Computed values

BaPd2Sb2, film with its surfaces parallel to the (100) planes, ~7 Å thick | PBEsol+DMFT | γ: 7.150 mJ/(mol K²)
Hf3RhCo4Ir4 (P2/m), on the lattice of Ti3RhCo4Ir4 | PBEsol+DMFT | γ: 39.18 mJ/(mol K²)
La9Co2NiBi3 (P-3m1, #164) | PBEsol+DMFT | γ: 47.41 mJ/(mol K²)
hexagonal VB2 | PBEsol+DMFT | γ: 3.492 mJ/(mol K²) [measured: Sommerfeld coefficient 3.99 mJ/(mol K²) (from the heat capacity, on a strongly textured, nearly single-crystalline sample)]
TaMoSi2P2 (P4mm) | PBEsol+DMFT | γ: 5.412 mJ/(mol K²)
V2Co2PtNi3 (I4mm, #107) | PBEsol+DMFT | γ: 97.20 mJ/(mol K²)
Ti3V3Pt2 (R32) | PBEsol+DMFT | γ: 17.952 mJ/(mol K²)
rhombohedral LaNiO3, under biaxial strain of +3% in the (0001) plane, other dimensions fixed | PBEsol+DMFT | γ: 11.370 mJ/(mol K²) [measured: LaNiO3 (R-3c): Sommerfeld coefficient 11.7 mJ/(mol K²) (on a single crystal)]